| Formula | Space group | Case | Functional | Volume per atom [A^3/atom] | measured |
|---|---|---|---|---|---|
| C6H5ClN2O2 | Pc | 1 GPa | rVV10 | 10 | C6H5ClN2O2 (Pc) at ambient pressure: volume 11.31 Å³/atom (293 K, diffraction) |
| intermetallic Ba12MgAg6 | Im-3 | - | r²SCAN | 45 | - |
| Sn2Si4CGe5 | R3 | - | r²SCAN | 21 | - |
| V9O17 | P1 | - | r2SCAN+U | 10 | V9O17 (P-1): volume 9.96 Å³/atom (diffraction) |
| CrPtB (chromium platinum boride) | Cmcm | - | r²SCAN | 11 | - |
| La2SSe2 | Ibam | - | r2SCAN+rVV10 | 29 | - |
| Sc2OS2 | Cmc21 | - | MACE-MPA-0+D3(BJ) (machine-learned potential) | 16 | - |
| intermetallic Th2Co17 | R-3m | - | r²SCAN | 13 | - |